Laboratory data

composition	cell volume (measured) [Å³]
H2C3N3Cl3 (P21/c, Z = 4, 173 K, diffraction)	673.9
UN2 (cF12, Fm-3m, Z = 4)	150.6
AgGaTe2 (chalcopyrite, I-42d, Z = 4, 301 K, X-ray powder diffraction)	478.6
EuFe4Cu3O12 (Im-3, Z = 2, 100 K, diffraction)	400.8
UAg2W2O10 (Pnma, Z = 4, diffraction)	813.5
La2Zn6Ge3 (P-62m, Z = 1, diffraction)	213.6
BaLu6Ge7O24 (P21/m, Z = 2, 298 K, diffraction)	1046
Sr3CdPtO6 (R-3c, hexagonal axes, Z = 6, 293 K, diffraction)	933.3
Yb3S2F4 (I4/mmm, Z = 2, diffraction)	278.7
RbTiAsO5 (Pna21, 64 atoms per cell, 295 K, diffraction)	953.2
MnGa2O4 (spinel, Fd-3m, Z = 8, slightly oxidised sample, light yellow-brown)	605.7
CaH12CO9 (C2/c, 92 atoms per cell, 263 K, diffraction)	771.1
CuSe (α, klockmannite, P63/mmc, Z = 6, sub-cell, X-ray diffraction)	231.8
PH17C5N2O4 (P212121, Z = 4, 293 K, diffraction)	953.6
Cu2AlMn (cubic, Fm-3m, 16 atoms per cell)	206.6
YPO4 (tetragonal, I41/amd, Z = 4)	287.6
Sr3NiIrO6 (R-3c, hexagonal axes, Z = 6, powder X-ray diffraction)	897.4
DyInAu2 (Fm-3m, 16 atoms per cell, diffraction)	326.4
BaYSi4N7 (P63mc, Z = 2, powder)	313
BaSiO3 (P212121, 20 atoms per cell, XRD)	319.5
TmCr(BO3)2 (dolomite-type, R-3, hexagonal axes, Z = 3, 300 K, hexagonal setting, powder XRD)	302.9
TiCu (γ, B11, P4/nmm, 4 atoms per cell)	57.14
CaCrO4 (ZrSiO4 type, I41/amd, Z = 4)	333.2
CsAgBr2 (Cmcm, Z = 4, diffraction)	541.8
KF (rock salt, Fm-3m, 8 atoms per cell, X-ray diffraction)	154
K2TiF6 (J1_13 type, P-3m1, 9 atoms per cell)	132
NiS2 (Pa-3, Z = 4)	184
BH2O2 (P21/c, 40 atoms per cell, 273 K, diffraction)	359.4
SmRu2Si2 (I4/mmm, 10 atoms per cell, diffraction)	168.1
Cu6O8YCl (Fm-3m, Z = 4, 298 K, neutron powder diffraction)	793
C6H13PO3Se (Cc, 96 atoms per cell, 150 K, diffraction)	980.2
Zn2BH8C4N2O3 (P321, Z = 6, diffraction)	978.1